DFT results

We ran r2SCAN+D3(BJ)-ATM on C10H4Br4N2 [#9] (under 4 GPa pressure) and found that its computed bandgap is 3.1 eV.
When MoSi2-type FeAl2 [I4/mmm] is calculated with r2SCAN meta-GGA, the computed bandgap is 0.0 eV.
We ran DFT (PBEsol) on NiAs-type IrSn ((11-20)-plane biaxial strain: +1.5%) and found that its computed bandgap is 0.0 eV.
When Cu4Ga3AlSe8 [#1] is calculated with r2SCAN meta-GGA, the computed bandgap is 0.8 eV.
We ran r2SCANh on CaVO2 [R-3m] and found that its computed bandgap is 3.0 eV.
We ran HSE06 hybrid DFT on FeCo2Pt6 [#69] and found that its computed bandgap is 0.0 eV.
When KSrLaWO6 [#134] is calculated with HSE06 hybrid DFT, the computed bandgap is 4.0 eV.
When ordered Be2Hf0.25Zr0.75 [#69] is calculated with HISS, the computed bandgap is 0.0 eV.
When Al3P2As [I-4m2] (+1% biaxial strain in the (001) plane) is calculated with MN15-L, the computed bandgap is 1.8 eV.
We ran HSE06 hybrid DFT on Au3Bi [#194] and found that its computed bandgap is 0.0 eV.
We ran HSE06 hybrid DFT on zinc citrate dihydrate [#2] and found that its computed bandgap is 6.5 eV.
We ran r2SCANh on KTO [#221] and found that its computed bandgap is 3.4 eV. As measured, KTaO3 (Pm-3m) has a band gap of 3.6 eV (powder, diffuse reflectance absorption spectroscopy).
We ran r2SCAN meta-GGA on PdAl3 [Pnma] and found that its computed bandgap is 0.0 eV.
When rhombohedral Sb2Te3 [R-3m] is calculated with GW (G0W0@HSE06), the computed bandgap is 0.5 eV. Experimentally, Sb2Te3 (R-3m) has a band gap of 0.3 eV (tetradymite, 298 K).
When CsBaPO4 [P21/m] is calculated with r2SCAN meta-GGA, the computed bandgap is 5.2 eV.
When RbAcTa2O7 [#123] is calculated with HSE06 hybrid DFT, the computed bandgap is 3.9 eV.